r2SCAN, harmonic run on AlB₂ (aluminum diboride) (P6/mmm) finished: lowest optical phonon frequency ω_opt(Γ) in r2SCAN (< 0 if imaginary) = 300 cm-1, r2SCAN wavenumber of the highest optical mode at Γ excluding the non-analytical term = 993 cm-1, lowest cell-doubling phonon frequency (r2SCAN, negative if imaginary) = 172 cm-1, largest-magnitude imaginary frequency in the r2SCAN phonon spectrum (shown as negative, 0 if none) = 0 cm-1, maximum phonon wavenumber at the r2SCAN level = 1017 cm-1, centre of gravity of the r²SCAN vibrational density of states = 508 cm-1; vs experiment: highest zone-centre phonon = 980 cm⁻¹ (hexagonal AlB2-type, Raman scattering)
DFT-PBE run on Tm₃AuO (Pm3̄m) finished: volumetric mass density = 12.07 g/cm^3, ΔE vs. competing phases = 139 meV atom⁻¹, total DOS at the Fermi energy = 0.65 per eV per atom
DFT-r2SCAN run on Nb₇Pt (F4₁32) finished: volumetric mass density = 9.86 g/cm^3, cohesive energy of the solid = 6.59 eV per atom, total DOS at the Fermi energy = 0.686 per eV per atom
HSE06@PBE run on cubic KTO, +1% (001) biaxial strain finished: computed band gap = 3.9 eV; vs experiment: unstrained KTaO3 (perovskite, cubic, Pm-3m): band gap = 3.62 eV (286 K, second of two analyses, Faraday effect)
rev-vdW-DF2 run on WI₄F₂ (C2/m), spin polarisation off finished: ΔH_f = -0.9 eV per atom
PET-OMat-S (machine-learned potential) run on hexagonal lithium phosphide, -1% (0001) biaxial strain finished: wavenumber of the lowest-lying optical phonon at the Brillouin zone centre (negative if imaginary) = 128.6 cm-1
r2SCAN+U run on Li₂FeCrO₄ (Pmm2) finished: ΔH_f = -2.1 eV per atom
LDA (VWN) run on niccolite (nickel arsenide) finished: mean density of states in a window of roughly ±0.2 eV centred on E_F = 0.556 states/eV per atom, mean Fermi speed = 5.768 10⁵ m/s
DFT-r2SCAN run on LaCrN₂ (Fdd2) finished: ΔH_f = -1.0 eV per atom
anisotropic Eliashberg theory in PBEsol run on PdPt4PbGe (P4/mmm) finished: anisotropic Eliashberg T_c = 0.0 K
DFT-r2SCAN run on Ca₃Ni₂ (I4/mmm) finished: ΔH_f = 0.2 eV per atom
DFT-r2SCAN run on TlMnTe₂ (I4̄m2) finished: volumetric mass density = 6.62 g/cm^3, ΔE vs. competing phases = 96 meV atom⁻¹, cohesive energy of the solid = 2.81 eV per atom, total DOS at the Fermi energy = 0.36 per eV per atom
MACE-MPA-0 (machine-learned potential) run on Sr₂NbAuO₆ (Fm3̄m) finished: wavenumber of the lowest-lying optical phonon at the Brillouin zone centre (negative if imaginary) = -181.5 cm-1
PET-MAD-S 1.6 (machine-learned potential) run on TaP (tantalum phosphide) (P6₃/mmc) finished: ΔH_f = -1.0 eV per atom
r2SCAN+rVV10 run on MnSbO₄ (I4₁md) finished: ΔH_f = -1.8 eV per atom
DFT-PBE run on EuRh3B (Pm-3m) finished: volumetric mass density = 10.28 g/cm^3, ΔE vs. competing phases = 12 meV atom⁻¹, cohesive energy of the solid = 5.58 eV per atom, total DOS at the Fermi energy = 2.04 per eV per atom
PBE+D3(BJ) run on white tin (tin), under 3 GPa finished: cell volume per atom = 26 Å³ per atom; vs experiment: Sn (I41/amd) at ambient pressure: volume = 27.05 Å³/atom (diffraction)
PET-OMAD-S (machine-learned potential) run on Ga₂BAs₂Sb (I4̄m2) finished: ΔH_f = 0.1 eV per atom
DFT-PBEsol run on fluorite-type lutetium dihydride (Fm3̄m), under 2 GPa finished: electron-phonon interaction constant lambda = 0.267, electron mean free path at room temperature = 12.05 nm
DFT-r2SCAN run on (H₃O)LiSeO₄ (P1) finished: ΔH_f = -1.1 eV per atom
DFT-HSE06 run on LuTiNbO₆ (P3) finished: static relative permittivity = 31
BEEF-vdW run on Si₂(CN₂)N₂ (Aea2), compare: mixture finished: BEEF-vdW formation energy = -0.607 eV per atom, Bayesian error estimate for the energy of formation (BEEF-vdW) = 0.121 eV per atom, spread of ΔE = E − E(competing-phase mixture) = 20 meV atom⁻¹, ensemble fraction with E < E(competing-phase mixture) = 0.0 %
DFT-r2SCAN run on Li₄Mg₂Pd₃Si₃ (P3m1) finished: photon-energy span of the optically clear window above the lowest-lying plasmon mode = 0.03 eV, hyperbolic window width ΔE = 0.00 eV, CIELAB chroma C*_ab = 70, lightness index L* = 81, red–green coordinate a* = 13, colour coordinate b* = 69
MACE-MPA-0+D3(BJ) (machine-learned potential) run on TeSeO₆ (C2), atomically thin sheet, N = 2 layers finished: energy of cleavage = 0.1 J m⁻²